DFT results

orthorhombic BaLaIn$_6$ (space group Pmm2) was studied in r2SCAN, where its plasma frequency equals 3.50 eV, its rms Fermi velocity equals 5.81 ×10⁵ m/s, its resistivity times mean free path equals 25.7 ×10⁻¹⁶ Ω m², its lowest plasma frequency equals 2.41 eV, its highest plasma frequency equals 3.95 eV and its resistivity times mean free path along best axis equals 20.7 ×10⁻¹⁶ Ω m².
tetragonal ordered Mg$_{0.75}$Zn$_{0.25}$Te (space group I$\bar{4}$2m) was studied in G0W0 from r²SCAN, where its theoretical band gap by G0W0 to which the spectrum is moved equals 3.67 eV and its theoretical band gap by G0W0 equals 3.67 eV.
CrPt6Cu (space group Fm-3m) (at 2 GPa) was studied in PBEsol+DMFT, where its theoretical band gap equals 0.0 eV.
Within r2SCAN, orthorhombic SrCu$_4$Zn$_2$ (space group Pnma) is found to have a net magnetic moment of 0.0 μB per atom.
Within MACE-MPA-0 (machine-learned potential), orthorhombic TiRu$_2$RhAl$_2$ (space group Cmmm) ([010] axis strained uniaxially by +1.2%) is found to have a lowest optical phonon at the zone centre (negative if imaginary) of 133.8 cm⁻¹.
monoclinic LaHfZrN$_3$ (space group P2$_1$/m) was studied in r2SCAN, where its states at the Fermi level equals 0.33 per eV per atom.
Within an estimate of Ce³⁺'s light (r²SCAN+U ΔSCF and a learned potential's force constants), triclinic LaAlBr$_6$ (space group P$\bar{1}$) is found to have an estimated Stokes shift of Ce³⁺ of 0.13 eV and an estimated width of each of Ce³⁺'s two emission bands at 300 K of 137 meV.
Within r2SCAN, tetragonal RbAgF$_3$ (space group I4/mcm) is found to have a mean Bader basin volume (Rb) of 24.9 Å³, a mean Bader basin volume (Ag) of 14.2 Å³ and a mean Bader basin volume (F) of 14.5 Å³.
Within r2SCAN, AlAsO4 (space group P2/c) is found to have a shear modulus of 157 GPa and a Young's modulus of 389 GPa.
MgAsS3 (space group C2/m) (at 300 K) was studied in r²SCAN+rVV10, where its median free path (heat carriers) equals 64 nm, its median speed (heat carriers) equals 2.9 km/s and its median lifetime (heat carriers) equals 18 ps.
Within r²SCAN-L, tetragonal ZrNiAuSi$_2$ (space group I$\bar{4}$m2) is found to have a theoretical band gap of 0.0 eV.
Within M08-HX, trigonal ordered InAsTe$_{0.5}$S$_{0.5}$Se$_2$ (space group P3m1) (m/n superlattice, m = 2, n = 2) is found to have a theoretical band gap of 2.5 eV.
Within BEEF-vdW, monoclinic CrMnRu$_2$ (space group C2/m) is found to have a density of states within about 0.4 eV of the Fermi level of 1.122 states/eV per atom, a spin polarisation near the Fermi level of 66.78 % and a largest spin moment on one atom of 3.019 μB.
Within r2SCAN, Mg8Ag2Ga (space group Immm) is found to have a field gradient Vzz (Ag) of 1.57 ×10²¹ V/m², a field gradient's asymmetry (Ag) of 0.51, a field gradient Vzz (Ga) of -3.92 ×10²¹ V/m², a field gradient's asymmetry (Ga) of 0.45, a quadrupole coupling size (Ga) of 16.2 MHz and a highest NQR line (Ga) of 8.38 MHz.
Within r²SCAN+rVV10 with HSE06 band edges, a film of hexagonal Cr$_2$AlC(0001) on InSe(0001) [P6$_3$/mmc] (remark: this method failed a lab check: a barrier's change between two metals on one substrate) is found to have an electron barrier of 0.770 eV and a hole barrier of 0.352 eV.
tetragonal MnFeCrSe$_4$ (space group P4$_1$22) was studied in r2SCAN, where its electrons per atom (filled shells, Mn 3d) equals 5.3, its band centre from the Fermi level (filled shells, Mn 3d) equals -3.39 eV, its electrons per atom (filled shells, Fe 3d) equals 6.1, its band centre from the Fermi level (filled shells, Fe 3d) equals -4.77 eV, its electrons per atom (filled shells, Cr 3d) equals 4.7 and its band centre from the Fermi level (filled shells, Cr 3d) equals -2.63 eV.
hexagonal Sr$_4$Pt$_9$Al$_{13}$ (space group P$\bar{6}$m2) was studied in r2SCAN, where its shear modulus equals 42.4 GPa, its Young's modulus equals 113 GPa, its Poisson ratio equals 0.33, its density equals 8.39 g/cm³, its hydrostatic bulk modulus equals 113 GPa and its universal anisotropy index equals 0.03.
monoclinic Ba$_2$CuGa$_2$ (space group C2/m) was studied in r2SCAN, where its mean interband ε2 from 800 to 2500 nm equals 30.
monoclinic Cs$_8$In$_2$O$_7$ (space group P2$_1$/c) was studied in r²SCAN+rVV10, where its mean Bader charge (Cs) equals 0.78 e, its mean Bader charge (In) equals 1.68 e and its mean Bader charge (O) equals -1.38 e.
Within r²SCAN+rVV10, monoclinic RhBi$_2$ (space group C2/m) is found to have an exfoliation energy of 43.9 meV/Å², an exfoliation energy of 177 meV/atom, a layer states at Fermi level of 0.47 per eV per atom, a layer work function of 3.82 eV and a layer thickness between outermost nuclei of 3.83 Å.
As measured, CuTe (orthorhombic, Pmmn) has a density of 7.09 g/cm³ (298 K). CuTe (space group P-3m1) was studied in r²SCAN+rVV10, where its shear modulus equals 12.3 GPa, its Young's modulus equals 32.8 GPa, its Poisson ratio equals 0.34, its density equals 6.76 g/cm³, its hydrostatic bulk modulus equals 31.0 GPa and its universal anisotropy index equals 0.44.
trigonal CaAlGeH (space group P3m1) was studied in SevenNet-l3i5 (machine-learned potential), where its lowest optical phonon at the zone centre (negative if imaginary) equals 127.4 cm⁻¹.
rhombohedral palladium diselenide (space group R$\bar{3}$m) was studied in r²SCAN+rVV10, where its exfoliation energy equals 25.7 meV/Å², its exfoliation energy equals 102 meV/atom, its layer ionisation energy equals 5.70 eV and its layer electron affinity equals 4.90 eV.
Within r2SCAN, DyTa7O19 (space group P-6c2) (remark: 4f moments left out) is found to have a net magnetic moment of 0.0 μB per atom.